| Crystal | Symmetry | System | Theory | Remark | Highest zone-center phonon frequency [cm⁻¹] | observed |
|---|---|---|---|---|---|---|
| LaNiIn2Si | Imm2, No. 44 | on the lattice of LaPdIn2Si | hybrid DFT (HSE06) | without LO-TO splitting | 305 | - |
| MgScZn | P4/nmm, No. 129 | - | PET-OMat-S (machine-learned potential) | without LO-TO splitting | 237 | - |
| Ti2ZnGa5 | Cmmm | - | DFT (r2SCAN) | without LO-TO splitting | 276 | - |
| Bi2O3 | P63mc | - | r2SCANh | without LO-TO splitting | 564 | - |
| CsZnCoH6 | P312, No. 149 | - | DFT (LDA) | without LO-TO splitting | 1944 | - |
| Eu(ClO4)3 | P63/m | - | PBEsol+U | without LO-TO splitting | 1287 | - |
| Pb3CdSnS5 | R3m, No. 160 | +0.5% uniaxial strain along [0001] | hybrid DFT (HSE06) | without LO-TO splitting | 247 | - |
| MgAg2Cu | I4/mmm, No. 139 | -2.4% biaxial strain in the (110) plane | DFT (r2SCAN) | without LO-TO splitting | 274 | - |
| CrSO4·3H2O | Cc, No. 9 | - | r2SCAN+U | without LO-TO splitting | 3590 | - |
| ScAg2Zn | Fm-3m, No. 225 | - | HISS | without LO-TO splitting | 223 | - |
| TaWNiCu | Pmmm, No. 47 | - | DFT-PBEsol | without LO-TO splitting | 236 | - |
| monoclinic Ga2S3 | Cc | - | PET-OMAD, harmonic, on a structure that the potential relaxed and DFT didn't | without LO-TO splitting | 393 | highest zone-centre phonon 407 cm⁻¹ (powder, Raman scattering) |
| YAgSe2 | P-3m1, No. 164 | - | DFT (r2SCAN) | without LO-TO splitting | 206 | - |
| MgV2S4 | C2/m, No. 12 | - | DFT (r2SCAN) | doubtful: a missing or small moment may come from starting with too little spin, or none; without LO-TO splitting | 449 | - |
| Sn7Se2Te5 | C2/m, No. 12 | - | DFT-PBEsol | without LO-TO splitting | 132 | - |
| Si11C | P3m1, No. 156 | - | GFN1-xTB (tight binding) | without LO-TO splitting | 642 | - |
| BiFeSbO6 | P-3, No. 147 | - | r2SCAN+U | without LO-TO splitting | 673 | - |
| SmTl | Pm-3m, No. 221 | - | DFT (r2SCAN) | without LO-TO splitting | 79 | - |
| TaVPt6 | Cmmm, No. 65 | +0.8% biaxial strain in the (001) plane | DFT (r2SCAN) | without LO-TO splitting | 190 | - |
| CaBi2HfO6 | R3, No. 146 | -1.2% biaxial strain in the (0001) plane | hybrid DFT (HSE06) | without LO-TO splitting | 673 | - |
| Ga3AlN4 | Pm | - | DFT (r2SCAN) | without LO-TO splitting | 716 | - |
| V2MoO8 | Cmm2, No. 35 | +1% biaxial strain in the (001) plane | DFT-PBEsol | without LO-TO splitting | 952 | - |
| TaIr5 | Cmmm | +0.75% biaxial strain in the (001) plane | DFT-PBEsol | without LO-TO splitting | 203 | - |
| Cu4SnP10 | R3m, No. 160 | - | DFT (r2SCAN) | without LO-TO splitting | 494 | - |